DFT results

formula	space group	system	method	remark	result	experiment
La4Ag3Sn	I4/mmm	-	DFT (r2SCAN)	-	colour CIELAB (L*) 75; colour CIELAB (a*) 8; colour CIELAB (b*) 4; colour CIELAB (C*) 8	-
tetradymite (Bi2Te2S)	R-3m, no. 166	point defect Te_i	r²SCAN+rVV10 with HSE06 band edges	further charges may be stable	zero phonon line (electron capture at charge +2) 0.41 eV; relaxation energy (electron capture at charge +2) 0.31 eV; mean phonon energy (electron capture at charge +2) 13 meV; lower bound on the Huang Rhys factor (electron capture at charge +2) 24.6; classical barrier to nonradiative capture (electron capture at charge +2) 0.01 eV	-
CaNi3Zn2	P6/mmm, no. 191	-	r²SCAN+rVV10	-	density 6.69 g/cm³; energy above competing phases -5 meV/atom; cohesive energy 3.62 eV/atom; states at Fermi level 0.53 per eV per atom	-
LaY2Pd4Ga2	C2/m, no. 12	-	DFT (r2SCAN)	-	elastic constant (C44) 39.2 GPa; elastic constant (C55) 25.2 GPa; elastic constant (C66) 21.7 GPa; elastic constant (C15) -6.0 GPa; elastic constant (C25) -1.9 GPa; elastic constant (C35) 7.1 GPa	-
CsEr3Se5	Pnma, no. 62	-	r²SCAN+rVV10	-	electron effective mass 0.47 electron masses	-
Y2GeO5	Pnma, no. 62	-	DFT (r2SCAN)	-	distance to the next valence band 0.00 eV	-
SrGeF6	Fm-3m, no. 225	-	hybrid DFT (HSE06)	doubtful: two programs disagree under PBEsol	calculated smallest direct gap 8.660 eV	-
Ge2SeS	P21/m	-	r²SCAN+rVV10	-	lattice thermal conductivity in its best direction at 300 K by the Boltzmann equation in r2SCAN 8.37 W/(m K)	-
La2Al2O2Se3S	Pmc21, no. 26	-	DFT (PBEsol)	-	electron effective mass 0.65 electron masses	-
Cs2GeCl5F	I4mm	-	r²SCAN+rVV10	-	mean Bader charge (Cs) 0.88 e; mean Bader charge (Ge) 2.10 e; mean Bader charge (Cl) -0.62 e; mean Bader charge (F) -0.75 e	-
amorphous Zr2Al2O7	-	Hf on Zr's site, mean over sites	hybrid DFT (HSE06)	this method missed its lab check; a learned potential made the glass; only 3 of 6 sites gave a value	vertical level above valence band (charge +1 to 0) 2.31 eV; vertical level below conduction band (charge +1 to 0) 2.89 eV	-
Ni(111) on YAlO3(100) (orthorhombic perovskite structure)	-	-	r²SCAN+rVV10	-	spacing 1.74 Å	-
NaNiCo2F8	Cmmm	-	r²SCAN+U	-	other spins edge below the valence band top 1.20 eV; other spins edge above the conduction band bottom 3.88 eV	-
Sr2PdPt2	C2/c	-	DFT (r2SCAN)	-	states at Fermi level with spin-orbit coupling 0.36 per eV per atom	-
HfZr3O8	P1, no. 1	point defect Cl_O	the study of a defect in DD-RSH-CAM (on r²SCAN's structures)	-	defect's donor level by DD-RSH-CAM, below the conduction-band bottom 0.83 eV; defect's acceptor level by DD-RSH-CAM, above the valence-band top 5.71 eV; defect's deepest level by DD-RSH-CAM, from the nearer band edge 0.83 eV	-
Hf5Si3	P63/mcm, no. 193	-	DFT (r2SCAN)	-	mean linear thermal expansion (1000 K) 7.9 ppm/K; mean linear thermal expansion (1300 K) 8.0 ppm/K	-
Mg2CdSe3	Cc, no. 9	point defect V_Se, Wyckoff site 4a, x = 0.37, y = 0.09, z = 0.12	r²SCAN+rVV10 with HSE06 band edges	-	zero phonon line (hole capture at charge +1) 1.76 eV; relaxation energy (hole capture at charge +1) 1.24 eV; mean phonon energy (hole capture at charge +1) 12 meV; lower bound on the Huang Rhys factor (hole capture at charge +1) 103.1; classical barrier to nonradiative capture (hole capture at charge +1) 0.05 eV	-
alphaII-VO(PO4)	-	-	r²SCAN+rVV10	-	volume 11 Å³ per atom	VO(PO4) (Pnma): volume = 11.87 Å³/atom (diffraction)
CsSrAsS4	P21/m, no. 11	-	hybrid DFT (HSE06)	-	calculated band gap 3.2 eV	-
CdGaAlSiP4	I-4	-	DFT (r2SCAN)	-	magnetic moment 0.0 μB per atom	-
C14H14S2	P21/c, no. 14	-	r²SCAN+rVV10	-	hole mass (along c) 1.6 m_e; hole mass (normal to the bc plane) 5.7 m_e; hole mass (along b) 10 m_e	-
LaPtSb	P3m1, no. 156	-	DFT (r2SCAN)	-	resistivity times mean free path, ρλ (in the basal plane) 39.17 10⁻¹⁶ Ω m²; resistivity times mean free path, ρλ (along c) 28.11 10⁻¹⁶ Ω m²	-
Sr2CdO2Br2	C2/m, no. 12	-	hybrid DFT (HSE06)	-	calculated band gap 4.5 eV	-
V12Pt3Ga	Pmmm, no. 47	-	DFT (r2SCAN)	-	plasma frequency 1.77 eV; rms Fermi velocity 1.31 ×10⁵ m/s; resistivity times mean free path 23.1 ×10⁻¹⁶ Ω m²; lowest plasma frequency 1.54 eV; highest plasma frequency 1.95 eV; resistivity times mean free path along best axis 19.2 ×10⁻¹⁶ Ω m²	-